DFT results

compound  symmetry  system  theory  result  lab value
KLiTiSe₃  #15  -  r2SCAN+rVV10  ⟨q_Bader⟩(K) 0.83 e; ⟨q_Bader⟩(Li) 0.89 e; ⟨q_Bader⟩(Ti) 1.72 e; ⟨q_Bader⟩(Se) -1.15 e  -
SrVTeO₆  #149  -  HSE06 hybrid DFT  calculated E_gap 3.0 eV  -
Ba₂SrYSe₄  #10  -  r2SCAN+rVV10  visible light transmittance of a 10 nm film 95 %; bandwidth of hyperbolic dispersion 0.00 eV; average interband ε₂ between 800 and 2500 nm 0.65  -
delta′-niobium mononitride  -  -0.8% uniaxial strain along [0001]  r2SCAN meta-GGA  minimum optical phonon frequency ω_min at the Γ point (imaginary modes negative) 177.8 cm^-1; ab-plane electron-phonon resistivity at 300 K 18.38 μΩ·cm; phonon-limited resistivity along the c axis at 300 K 14.48 μΩ·cm; λ_e-ph 0.187; mean free path of electrons at 300 K 15.59 nm  unstrained NbN (Fm-3m): electron–phonon coupling constant = 0.906 (by McMillan's formula); unstrained NbN (cubic, Fm-3m): resistivity = 58 μΩ cm
La₄Zn₂Al  #166  -  r2SCAN meta-GGA  magnitude of C_Q(Al) 2.62 MHz; Al NQR frequency ν_NQR (highest line) 0.786 MHz  -
MgCrF6  R-3  -  r2SCAN meta-GGA  formation energy -3.2 eV atom⁻¹  -
Cs2SiSe4  C2/m  holes  r2SCAN + SOC  maximum PF/τ at 300 K 11 ×10¹⁰ W/(m K² s); maximum PF/τ at 600 K 15 ×10¹⁰ W/(m K² s); maximum PF/τ at 900 K 16 ×10¹⁰ W/(m K² s)  -
La₂YMg₃Ir₂Pt  #38  -  r2SCAN meta-GGA  DOS(E_F) (with SOC) 0.52 per eV per atom; atomisation energy per atom including spin-orbit effects 4.63 eV atom⁻¹  -
Na₅Tm₄Si₄O₁₆F  #82  -  r2SCAN meta-GGA  average on-site IFC (Na) 51 N/m; average on-site IFC (Tm) 254 N/m; average on-site IFC (Si) 768 N/m; average on-site IFC (O) 285 N/m; average on-site IFC (F) 93 N/m  -
SnNb(PO4)3  R3c  -  r2SCAN meta-GGA  occupation n_3p per P atom 1.0; VBM-referenced center of mass of the occupied P 3p partial DOS -5.14 eV; occupation n_2p per O atom 5.0; VBM-referenced center of mass of the occupied O 2p partial DOS -2.82 eV  -
NiPt₃  #166  -  r2SCAN meta-GGA  net magnetization 0.4 μB/atom  -
Li4MnPtO6  C2  -  r2SCAN+U  electron density-of-states effective mass 1.9 mₑ; conduction band effective density of states N_c at 300 K 6.4e+19 cm⁻³; energy offset of the next same-spin conduction band 0.22 eV; opposite-spin CB edge relative to the overall CB minimum 0.77 eV; effective mass of holes 3.3 mₑ; hole DOS mass m_dh 2.6 mₑ  -